rock-salt LiBr (Fm-3m): theory against experiment

C44. Calculations give 20.3 GPa with rev-vdW-DF2, 19.8 GPa with vdW-DF2, 21.7 GPa with r2SCAN0, 18 GPa with RPBE, 18.9 GPa with AM05, 21.36 GPa with PET-OMAD-S+D3(BJ) (machine-learned potential), 22.14 GPa with LDA, 20.5 GPa with HSE06, 19.24 GPa with PBE, 20.5 GPa with PBE0, 19.89 GPa with PBEsol, 20.4 GPa with BEEF-vdW, 21.04 GPa with SCAN and 20.92 GPa with r2SCAN. Experiment gives 19.1 GPa (single crystal, 298 K), 18.85 GPa (NaCl type, single crystal, 300 K, adiabatic) and 19.3 GPa (295 K).

Poisson's ratio. Calculations give 0.241 with PBE, 0.225 with r2SCAN+D4, 0.225 with AM05, 0.239 with BEEF-vdW, 0.228 with r2SCAN, 0.235 with HSE06, 0.234 with PBE0, 0.226 with r2SCAN0, 0.274 with BLYP, 0.223 with optB86b-vdW, 0.231 with optB88-vdW, 0.231 with LDA, 0.23 with PBEsol and 0.222 with vdW-DF-cx. In the lab it is 0.253 (rock salt, 295 K, Hill average of single-crystal elastic constants, ultrasonic pulse), 0.256 (298 K, isotropic value quoted from compiled elastic data), 0.267 (single crystal, 300 K) and 0.255 (NaCl structure, polycrystal, 298 K, Voigt-Reuss-Hill average of single-crystal constants, from single-crystal elastic constants).

Static dielectric constant. Calculations give 14.7 with r2SCANh, 12.4 with r2SCAN+rVV10, 12.44 with PBEsol, 16.7 with PBE0, 19.96 with RPBE+D3, 24.5 with revPBE, 12.1 with PBE+D3, 11.55 with LDA, 14.3 with r2SCAN, 17.46 with PBE, 17.2 with HSE06, 12.01 with PBE+D3(BJ), 11.4 with HSE06+D3 and 10.6 with revPBE+D3. Experiment gives 13.54 (NaCl structure, 350 K).

Entropy at 300 K. Calculations give 72.46 J/(K mol LiBr) with PET-OMAD-S (machine-learned potential), 69.14 J/(K mol LiBr) with LDA and 71.88 J/(K mol LiBr) with PBEsol. Measurements give 74.27 J/(mol K) (standard entropy, 298.15 K) and 74.3 J/(mol K) (standard entropy, 298 K).

Band gap. Calculations give 4.98 eV with PBEsol, 7.23 eV with GW (G0W0@PBEsol), 4.91 eV with PBE, 7.22 eV with GW (G0W0@LDA), 6.43 eV with B3LYP, 6.99 eV with PBE0, 7.59 eV with G0W0@r2SCAN, plus r2SCAN's shift by spin-orbit coupling, on the r2SCAN structure, 7.32 eV with GW (G0W0@PBE), 5.01 eV with vdW-DF3-opt2, 6.19 eV with HSE06, on the r2SCAN structure, 6.21 eV with HSE06, 5.14 eV with LDA, 4.91 eV with PW91 and 5.87 eV with r2SCAN. Measurements give 7.6 eV (rock salt, mostly low-temperature values) and 7.95 eV (NaCl structure).

Longitudinal speed of sound. Calculations give 3.957 km/s with PET-OMAD-S+D3(BJ) (machine-learned potential), 3.912 km/s with r2SCAN, 3.709 km/s with PBE, 3.894 km/s with PET-OMAD-S (machine-learned potential), 3.94 km/s with SCAN, 3.725 km/s with MACE-MPA-0 (machine-learned potential), 4.039 km/s with LDA, 3.861 km/s with PET-MAD-S 1.6 (machine-learned potential), 4.03 km/s with PBE+D3(BJ), 3.868 km/s with PBEsol and 3.491 km/s with RPBE. Measurements give 3.621 km/s (isotropic speed) and 3.613 km/s (rock salt, 300 K, Hill average of single-crystal elastic constants, ultrasonic pulse).

Debye temperature. Calculations give 279.3 K with PBEsol, 293.2 K with PBE+D3(BJ), 296.9 K with LDA, 259.7 K with PBE, 279 K with PET-OMAD-S (machine-learned potential), 281.4 K with SCAN, 233.2 K with RPBE, 298.4 K with PET-OMAD-S+D3(BJ) (machine-learned potential), 278.7 K with r2SCAN, 258.6 K with MACE-MPA-0 (machine-learned potential) and 277.3 K with PET-MAD-S 1.6 (machine-learned potential). Experiment gives 340 K and 246.8 K (rock salt, from elastic constants).

Shear modulus. Calculations give 17.1 GPa with HSE06, 18.67 GPa with PET-MAD-S 1.6 (machine-learned potential), 19.3 GPa with HSEsol, 18.4 GPa with r2SCANh, 22.01 GPa with LDA, 19.13 GPa with PBEsol, 16.16 GPa with PBE, 15.99 GPa with MACE-MPA-0 (machine-learned potential), 19.5 GPa with vdW-DF3-opt2, 21.18 GPa with PBE+D3(BJ), 19 GPa with r2SCAN, 19.5 GPa with vdW-DF-cx, 17.3 GPa with PBE0 and 19.2 GPa with optB86b-vdW. In the lab it is 15.02 GPa (NaCl structure, polycrystal, 298 K, Voigt-Reuss-Hill average of single-crystal constants, from single-crystal elastic constants).

Transverse speed of sound. Calculations give 2.407 km/s with PET-OMAD-S+D3(BJ) (machine-learned potential), 2.323 km/s with r2SCAN, 2.287 km/s with PET-OMAD-S (machine-learned potential), 2.167 km/s with PBE, 2.34 km/s with SCAN, 1.978 km/s with RPBE, 2.291 km/s with PBEsol, 2.301 km/s with PET-MAD-S 1.6 (machine-learned potential), 2.395 km/s with PBE+D3(BJ), 2.164 km/s with MACE-MPA-0 (machine-learned potential) and 2.39 km/s with LDA. Measurements give 2.072 km/s (NaCl structure, polycrystal, derived from elastic constants and density, VRH average), 2.059 km/s (rock salt, 300 K, Hill average of single-crystal elastic constants, ultrasonic pulse) and 2.07 km/s (at 298 K).

Cohesive energy. Calculations give 3.04 eV/atom with PBE, 3.29 eV/atom with diffusion Monte Carlo, on the r2SCAN structure, 3.08 eV/atom with the RPA on formation and cohesion (on r2SCAN's orbitals), 3.19 eV/atom with r2SCAN, 3.29 eV/atom with r2SCAN+rVV10, 3.32 eV/atom with AFQMC, on the r2SCAN structure, 3.33 eV/atom with diffusion Monte Carlo on cohesion (with LDA's fixed nodes) and 3.08 eV/atom with RPA, on the r2SCAN structure. In the lab it is 622.48 kJ/mol, or 3.2258 eV per atom (298 K) and 3.25 eV per atom (from formation heats).